Computed values

formula; space group; system; functional; result; lab value
AsLi2Rh; F-43m; -; PBEsol with the coupling to phonons; Sommerfeld coefficient 9.91 mJ/(mol K²); -
NNa2Sr2; P-3m1; wavelength: 633, thickness: 10; r2SCAN+rVV10, from the optical spectrum; ħω_p (Drude) 3.85 eV; -
tantala (Ta2O5); Cmmm; under uniaxial strain of +2% in the [010] direction, other dimensions fixed; optB86b-vdW; calculated band gap 2.2 eV; unstrained Ta2O5 (phase not stated): band gap 3.9 eV
Ce2N3Ni; Immm; -; r²SCAN; "theoretical density 7.99 g/cc; energy above the lowest-energy combination of other phases -81 meV/atom; cohesive energy (E_coh) 5.81 eV atom⁻¹; DOS at EF 0.62 per eV per atom"; -
beta-LiAl; Fd-3m; -1% biaxial strain in the (001) plane; PET-OMat-S (machine-learned potential); average volume per atom 16 Å^3/atom; -
As2Cd2HRb; I4mm; start: r²SCAN; GW (G0W0@r2SCAN); calculated band gap 1.2 eV; -
Co3NiS4; C2; -; r²SCAN; calculated band gap 0.1 eV; -
AgLuTe2; P3m1; -; r2SCAN+rVV10; net spin moment 0.0 Bohr magnetons per atom; -
Dy2S5Sc2; C2/m; -; r2SCAN, for the best-conducting or the mean polarisation; lowest plasmon energy for the most conductive or the average polarisation 1.80 eV; -
dolomite CaMgC2O6; R-3; -; PET-OMAD-S (machine-learned potential); average volume per atom 11 Å^3/atom; volume 10.67 Å³/atom (297 K, diffraction)
rutile magnesium fluoride; P42/mnm; -; GGA-PBE; calculated band gap 6.8 eV; optical gap 11.8 eV (single crystal)
nickel diantimonide (NiSb2); Pa-3; -; r2SCAN+rVV10; "theoretical density 8.24 g/cc; energy above the lowest-energy combination of other phases 37 meV/atom; cohesive energy (E_coh) 3.67 eV atom⁻¹; DOS at EF 0.28 per eV per atom"; NiSb2 (nisbite, Pnnm): density 8 g/cm³ (calculated from X-ray cell)
Ni2P2U; I4/mmm; -; GGA-PBE; net spin moment 0.0 Bohr magnetons per atom; -
B3SbAs2; Imm2; -; GGA-PBEsol; calculated band gap 0.7 eV; -
tin monoxide (SnO); Pmn21; -; r2SCAN+rVV10; "minimum optical vibrational frequency 103 cm⁻¹; ω_max(Γ) with LO–TO splitting 629 cm⁻¹; total width Δω of the hyperbolic spectral ranges 310 cm⁻¹"; -
GaGeLi; P63mc; -; GGA-PBE; net spin moment 0.0 Bohr magnetons per atom; -